DFT results

CuGe4Hf4 in C2/m, monoclinic
functional: r²SCAN
N(EF) including spin-orbit coupling: 0.37 per eV per atom

P3SbSn2Zn2 in C2, monoclinic, valence-band holes
functional: HSE06 with spin–orbit coupling
thermopower S with 1e+18 carriers/cm³ at 600 K: 512 μV/K
thermopower S with 1e+19 carriers/cm³ at 600 K: 322 μV/K
thermopower S with 1e+20 carriers/cm³ at 600 K: 170 μV/K
thermopower S with 1e+21 carriers/cm³ at 600 K: 73 μV/K

CoMn2S4 in Fd-3m, cubic
functional: r²SCAN
G: 33.4 GPa
tensile modulus: 87.2 GPa
transverse contraction ratio: 0.31
mass density: 4.06 g/cc
bulk modulus B: 74.8 GPa
Ranganathan–Ostoja-Starzewski anisotropy index: 1.0

quartz (O2Si) in P3_221, trigonal, C-Zr pair (C_Si–Zr_Si)
functional: HSE06
remark: C_Si–Zr_Si(-2) has rearranged away from the named sites; the host may rearrange around C_Si–Zr_Si(-2); some electrons of C_Si(-2) may be the host's own; the host may rearrange around C_Si(-2)
association energy (EF at the CBM, positive = bound): 2.42 eV

Cs2SnTeO6 in R3
functional: SevenNet-l3i5 (machine-learned potential)
lowest zone-center optical phonon frequency (negative if imaginary): 77.14 cm⁻¹

CuHfNi4 in F-43m, cubic
functional: MACE-MPA-0 (machine-learned potential)
K0: 190 GPa

Co3Ni4Pt(112) in Pmmm, orthorhombic
functional: r²SCAN
work function: 4.97 eV

CuP3Si2 in Cc, monoclinic
functional: HSE06
computed bandgap energy: 0.98 eV

CNTi3Zn in P-3m1, trigonal
functional: r²SCAN
electric field gradient Vzz at Zn: -9.65 ×10²¹ V/m²
EFG asymmetry parameter η at the Zn site: 0.00
modulus of the zinc nuclear quadrupole coupling e²Qq/h: 28.5 MHz
max. NQR freq. (Zn): 8.54 MHz
electric field gradient Vzz at C: 0.39 ×10²¹ V/m²
EFG asymmetry parameter η at the C site: 0.00

Ga2Te5 in I4/m, holes
functional: HSE06 with spin–orbit coupling
maximum S²σ/τ at room temperature: 33 ×10¹⁰ W/(m K² s)
maximum S²σ/τ at 600 K: 58 ×10¹⁰ W/(m K² s)
maximum S²σ/τ at 900 K: 71 ×10¹⁰ W/(m K² s)

Cl6K4Pb in R-3c, rhombohedral
functional: r2SCAN+rVV10
computed direct band gap with SOC: 3.84 eV

CaHf2N4Zr in Imma, orthorhombic
functional: r²SCAN
DOS at the Fermi level: 0.20 per eV per atom

Al2GaMn in I4/mmm, tetragonal
functional: r²SCAN
mass density: 5.07 g/cc
energy relative to competing phases: 23 meV atom⁻¹
cohesive energy Ec: 3.49 eV atom⁻¹
total DOS at the Fermi energy: 0.33 per eV per atom

B2IrPd3 in Pm, monoclinic
functional: r²SCAN
nearest-neighbour bond length d(Ir–B): 2.03 Å
nearest-neighbour bond length d(Pd–B): 2.12 Å

Pt2Si2TiZr in P-4m2, tetragonal
functional: r²SCAN
formation energy: -1.09 eV atom⁻¹

CuLaSb in P-6m2, hexagonal
functional: r²SCAN
average Bader volume of La: 24.0 Å3
average Bader volume of Cu: 19.5 Å3
average Bader volume of Sb: 31.2 Å3

FeCo3Ge in R-3m
functional: r²SCAN
mean atomic volume: 11.4 Å³ per atom

BiClTe in P6_3mc, hexagonal
functional: vdW-DF2
formation energy: -0.70 eV atom⁻¹
experiment: formation enthalpy = -165.2 kJ/mol (298 K, from decomposition vapour pressure data)

Mg7Ti9N16 in R-3m, double counting: fixed, bands: r2scan, kelvin: 600, wavelength: 5000
functional: r2SCAN+DMFT at 600 K with no U on the anions and a fixed double counting
Eg from paramagnetic DMFT optics: 0.0 eV
5000 nm optical reflectivity within DMFT: 88 %
α(5000 nm) from DMFT: 24.7 per μm
optical spectral weight ratio SW_DMFT/SW_band (0.5 eV cutoff): 92 %
solar absorptivity of the planar metal surface from dynamical mean-field theory: 69 %
visible light transmittance of a 10 nm metal film (DMFT): 52 %

Au4PdSc, film, in (010) orientation,, thickness t ≈ 9 Å (ordered-cell indices), Zn substitution at the outermost Au sites
functional: HSE06
work function: 4.22 eV

Cu2In3NiSc2Zr in Amm2, orthorhombic
functional: r²SCAN
C44: 57.4 GPa
C55: 85.3 GPa
C66: 86.2 GPa

CrNb4S16Ta18W in Pm, monoclinic, double counting: fixed, bands: pbesol, kelvin: 600
functional: PBEsol+DMFT at 600 K with a fixed double counting
magnetic-ion contribution to the states at the poorer edge of the DMFT gap (0 if there is no gap or a wide band sets it): 0.00 %

ClCuHgS(010) in Pmma, orthorhombic, top layer HgS, then CuCl, from the bulk band edges
functional: r2SCAN+rVV10
surface EA: 3.70 eV

BaF10Zr2 in C2/c, monoclinic
functional: r²SCAN
remark: without LO-TO splitting
highest Γ-point phonon frequency: 609 cm⁻¹

C2H2Cl4 in P21/c, at 2 GPa
functional: SevenNet-l3i5+D3(BJ) (machine-learned potential)
remark: without LO-TO splitting
highest Γ-point phonon frequency: 3141 cm⁻¹

NbO4Ti(11-1) in Cm, monoclinic, top layer 3 O, then TiNb2
functional: r²SCAN
work function: 4.34 eV

Pt3Zn2Al in Cmmm
functional: PBEsol
DOS within ~0.2 eV of EF: 0.272 states/eV per atom

GeSe4Y5 in Immm, orthorhombic
functional: r²SCAN
Re(ε) at 633 nm: 2.6
imaginary part of the dielectric function at 633 nm: 4.4

O8SiZr3 in I-42m, tetragonal, N dopant on an O site, Wyckoff 8i, x = 0.2, y = 0.2, z = 0.42, growth conditions giving the defect its lowest formation energy
functional: r2SCAN with HSE06 band edges
E_f(q = +3, EF = E_VBM): -2.58 eV
E_f(q = +2, EF = E_VBM): -1.20 eV
E_f(q = 0, EF = E_VBM): 2.35 eV
E_f(q = -1, EF = E_VBM): 4.24 eV

BiCsSr in P4/nmm, tetragonal
functional: r2SCAN+rVV10
electron eff. mass (ab plane): 0.19 m_e
electron effective mass along c: 0.23 m_e

clathrate-I Si
functional: r²SCAN
average Bader volume of Si: 22.0 Å3

In3Sn in C2/m, monoclinic
functional: r²SCAN
vF (rms): 13.74 10⁵ m/s